Simulation summary

B20 PtAl (P213)
functional: DFT (PBEsol)
Poisson's ratio (Voigt–Reuss–Hill average): 0.324
longitudinal sound speed in the polycrystalline material: 4.940 km/s
polycrystalline transverse sound velocity: 2.519 km/s
Debye temperature (elastic): 345.3 K

KTaO3 (Pm-3m)
functional: r2SCAN meta-GGA
lattice parameter a: 3.996 angstrom
mass density: 6.976 g/cc
mean nearest-neighbor separation: 2.163 angstrom
minimum distance from K to its nearest neighbors: 2.826 angstrom
longest center-to-vertex distance in the K coordination polyhedron: 2.826 angstrom
observed: a = 3.989 Å (cubic perovskite), density = 7.015 g/cm³ (cubic, single crystal)

Ba2LaNiO5 (Ima2)
functional: r2SCAN+U
maximum magnetic moment on an individual atom: 1.85 μB
Js: 0.00 T
min(E_non-FM) − EFM: -3 meV per magnetic atom

CuPS3 (C2/m)
functional: HSEsol
calculated band gap Eg: 1.72 eV
observed: CuPS3 (P42/mnm): band gap = 2.2 eV (298 K, UV-vis diffuse reflectance)

CsAgF6 (R-3)
functional: r2SCAN meta-GGA
cell volume per atom: 17.6 Å^3/atom

AlGeSe (P-3m1)
functional: r2SCAN+D4
cell volume per atom: 25.7 Å^3/atom

RbInTe2 (I4/mcm)
functional: r2SCAN meta-GGA
mass density: 5.06 g/cc
signed distance to the hull of all other phases (positive above): -67 meV per atom
cohesive energy per atom: 2.83 eV atom⁻¹

cubic BaF2 (Fm-3m)
functional: HSE06 hybrid DFT
calculated band gap Eg: 8.84 eV
observed: band gap = 10.59 eV

B2 MgAg
functional: DFT-LDA
D(E) averaged from about 0.2 eV below to about 0.2 eV above EF: 0.269 states/eV per atom
average vF: 12.80 10⁵ m/s

TaTiMoP3 (P3m1)
functional: DFT (PBEsol)
remark: doubtful
electrical resistivity at 300 K: 64.1 μΩ cm

NiSbAs (Cc)
functional: HSE06 hybrid DFT
calculated band gap Eg: 0.78 eV

BaTiO3 (P21/c)
functional: r2SCAN meta-GGA
mass density: 5.96 g/cc
signed distance to the hull of all other phases (positive above): -38 meV per atom
cohesive energy per atom: 6.45 eV atom⁻¹
observed: BaTiO3 (P4mm): density = 6.01 g/cm³ (ceramic, sintered, made by direct writing, near full density)

YSbTe4 (P4/nmm)
functional: r2SCAN+rVV10, from the optical spectrum
plasma frequency of the Drude term: 6.99 eV

Pt2B (P-3m1)
functional: r2SCAN+rVV10
magnetic moment: 0.00 μ_B/atom

orthorhombic IrSi
functional: time-dependent LDA
main peak position of the TDDFT energy-loss function: 24.0 eV

Li2PtGa (F-43m)
functional: r2SCAN meta-GGA
r2SCAN plasma frequency: 7.56 eV
electrical resistivity of a square nanowire 8 nm wide at 300 K (r2SCAN): 21.4 μΩ cm
ρph(77 K) from Ziman's formula with r2SCAN: 1.49 μΩ cm
phonon-limited temperature coefficient of resistivity α (r2SCAN, 300 K): 0.37 % per K
Drude transport lifetime τtr at T = 300 K: 9.8 fs
r2SCAN electrical resistivity anisotropy ratio (max/min): 1